MgSn2Se4 (C2) | r2SCAN+rVV10 shifted to the HSE06 gap | 589 nm refractive index along an indicatrix axis inclined at 15° to a: 3.28 | refractive index along the b axis at 589 nm: 3.41 | refractive index (589 nm, 21° from c): 3.71
Sr₈AuSb₅ (I4̄, No. 82) | r2SCAN shifted to the HSE06 gap+SOC | no(589 nm): 3.43 | refractive index n in the crystallographic c direction at λ = 589 nm: 3.18
Cu₃(SeO₃)₂Br₂ (C2/m, No. 12) | r2SCAN+rVV10 shifted to the HSE06 gap | 589 nm refractive index along an indicatrix axis inclined at 49° to a: 1.89 | refractive index (589 nm, 30° from c): 2.38 | refractive index along the b axis at 589 nm: 2.45
erythrosiderite (K₂FeCl₅·H₂O) | r2SCAN+U shifted to the HSE06 gap | refractive index na at 589 nm: 1.76 | refractive index along the b axis at 589 nm: 1.83 | refractive index n in the crystallographic c direction at λ = 589 nm: 1.80; vs experimental value: refractive index = 1.75 (erythrosiderite, at 589 nm)
K₃Gd(PO₄)₂ (P2₁/m, No. 11) | r2SCAN shifted to the HSE06 gap | 589 nm refractive index along an indicatrix axis inclined at 20° to a: 1.62 | refractive index along the b axis at 589 nm: 1.62 | refractive index (589 nm, 21° from c): 1.63
rubidium calcium chloride (RbCaCl₃) (I4/mcm, No. 140) | r2SCAN+rVV10 shifted to the HSE06 gap | no(589 nm): 1.65 | refractive index n in the crystallographic c direction at λ = 589 nm: 1.66
TlGeSbO₄ (P2₁/m, No. 11) | r2SCAN+rVV10 shifted to the HSE06 gap | refractive index (589 nm, 23° from c): 2.09 | refractive index along the b axis at 589 nm: 2.16 | 589 nm refractive index along an indicatrix axis inclined at 55° to a: 2.19
K(HF)(H2PO4) (P21/c) | r2SCAN shifted to the HSE06 gap | 589 nm refractive index along an indicatrix axis inclined at 30° to a: 1.46 | refractive index along the b axis at 589 nm: 1.50 | refractive index (589 nm, 19° from c): 1.51
Li₂AlVO₄ (P1̄, No. 2) | r2SCAN+U shifted to the HSE06 gap | n (λ = 589 nm, E nearly ⊥ bc): 1.80 | n (λ = 589 nm, E at 28° to b): 1.92 | refractive index (589 nm, 16° from c): 2.10
KGaH₃BP₂O₁₀ (C2/c, No. 15) | r2SCAN shifted to the HSE06 gap | refractive index (589 nm, 50° from c): 1.58 | refractive index along the b axis at 589 nm: 1.60 | 589 nm refractive index along an indicatrix axis inclined at 24° to a: 1.63
CdPdPt₂O₆ (Cmmm, No. 65) | r2SCAN shifted to the HSE06 gap | refractive index na at 589 nm: 2.97 | refractive index along the b axis at 589 nm: 3.02 | refractive index n in the crystallographic c direction at λ = 589 nm: 3.21
NaFeNbS3 (P21/m) | r2SCAN shifted to the HSE06 gap | refractive index along the b axis at 589 nm: 3.22 | 589 nm refractive index along an indicatrix axis inclined at 24° to a: 2.70 | refractive index (589 nm, 45° from c): 4.02
ZnSn₂O₅ (Cmcm, No. 63) | r2SCAN shifted to the HSE06 gap | refractive index na at 589 nm: 1.89 | refractive index along the b axis at 589 nm: 1.94 | refractive index n in the crystallographic c direction at λ = 589 nm: 1.93
FrPb(CO3)F (P-6m2) | r2SCAN shifted to the HSE06 gap+SOC | no(589 nm): 1.92 | refractive index n in the crystallographic c direction at λ = 589 nm: 1.78
Ag₂AlSbSe₄ (P1, No. 1) | r2SCAN+rVV10 shifted to the HSE06 gap | refractive index (589 nm, 23° from c): 3.36 | 589 nm refractive index along an indicatrix axis inclined at 26° to a: 3.39 | n (λ = 589 nm, E at 41° to b): 4.26
FePCl₈ (Pbcm, No. 57) | r2SCAN+U+rVV10 shifted to the HSE06 gap | refractive index na at 589 nm: 1.86 | refractive index along the b axis at 589 nm: 1.80 | refractive index n in the crystallographic c direction at λ = 589 nm: 1.83
magnesium oxide (MgO) (P4₂/mnm, No. 136) | r2SCAN shifted to the HSE06 gap | no(589 nm): 1.64 | refractive index n in the crystallographic c direction at λ = 589 nm: 1.63; vs experimental value: MgO (Fm-3m): refractive index = 1.715 (at 1529.52 nm, 296.45 K), refractive index = 1.735 (at 589 nm)
Li₆Ac₂O₅(O₂) (P1̄, No. 2) | r2SCAN shifted to the HSE06 gap | 589 nm refractive index along an indicatrix axis inclined at 33° to a: 1.80 | refractive index (589 nm, 14° from c): 1.83 | n (λ = 589 nm, E at 9° to b): 1.85
CHN₅O₂ (P2₁, No. 4) | r2SCAN+rVV10 shifted to the HSE06 gap | refractive index (589 nm, 5° from c): 1.70 | refractive index along the b axis at 589 nm: 1.81 | n (λ = 589 nm, E nearly ⊥ bc): 1.82
Zr3Pd4Bi2Sb2 (I-42m) | r2SCAN shifted to the HSE06 gap | no(589 nm): 5.32 | refractive index n in the crystallographic c direction at λ = 589 nm: 4.77
NiCoTeO₆ (P4₂nm, No. 102) | r2SCAN+U shifted to the HSE06 gap | no(589 nm): 2.20 | refractive index n in the crystallographic c direction at λ = 589 nm: 2.40
Gd6CrSi2S14 (P1) | r2SCAN shifted to the HSE06 gap | 589 nm refractive index along an indicatrix axis inclined at 57° to a: 2.47 | n (λ = 589 nm, E at 45° to b): 2.58 | refractive index (589 nm, 28° from c): 2.66
Ag₅InF₈ (C2/m, No. 12) | r2SCAN shifted to the HSE06 gap | refractive index along the b axis at 589 nm: 1.73 | n (λ = 589 nm, E nearly ⊥ bc): 1.76 | refractive index (589 nm, 5° from c): 1.77
PbSnTe₂ (R3̄m, No. 166) | r2SCAN+rVV10 shifted to the HSE06 gap | no(589 nm): 4.81 | refractive index n in the crystallographic c direction at λ = 589 nm: 4.79
RbK₂InBr₄ (P2/m, No. 10) | r2SCAN+rVV10 shifted to the HSE06 gap | refractive index along the b axis at 589 nm: 1.84 | n (λ = 589 nm, E nearly ⊥ bc): 1.84 | refractive index (589 nm, 4° from c): 1.85
SrNiF₆ (R3̄m, No. 166) | r2SCAN+U shifted to the HSE06 gap | no(589 nm): 1.77 | refractive index n in the crystallographic c direction at λ = 589 nm: 1.85
BaCaTi₂O₆ (Amm2, No. 38) | r2SCAN shifted to the HSE06 gap | refractive index na at 589 nm: 2.19 | refractive index along the b axis at 589 nm: 2.19 | refractive index n in the crystallographic c direction at λ = 589 nm: 2.15
LiSn(PO₄)(OH) (P1̄, No. 2) | r2SCAN shifted to the HSE06 gap | 589 nm refractive index along an indicatrix axis inclined at 42° to a: 1.76 | refractive index (589 nm, 22° from c): 1.78 | 589 nm refractive index along an indicatrix axis inclined at 52° to a: 1.82
La₄O₄BrCl₃ (P4mm, No. 99) | r2SCAN shifted to the HSE06 gap | no(589 nm): 2.02 | refractive index n in the crystallographic c direction at λ = 589 nm: 1.99
monoclinic Pr₂SiO₄Te | r2SCAN shifted to the HSE06 gap | refractive index (589 nm, 37° from c): 2.29 | 589 nm refractive index along an indicatrix axis inclined at 42° to a: 2.34 | refractive index along the b axis at 589 nm: 2.50
C₁₈H₁₈AuN₆NaO₂S₆ (P1̄, No. 2) | r2SCAN+rVV10 shifted to the HSE06 gap | refractive index (589 nm, 45° from c): 1.65 | 589 nm refractive index along an indicatrix axis inclined at 44° to a: 2.04 | n (λ = 589 nm, E at 51° to b): 3.00
Cm₂PoS₂ (P3̄m1, No. 164) | r2SCAN+rVV10 shifted to the HSE06 gap | no(589 nm): 3.04 | refractive index n in the crystallographic c direction at λ = 589 nm: 3.03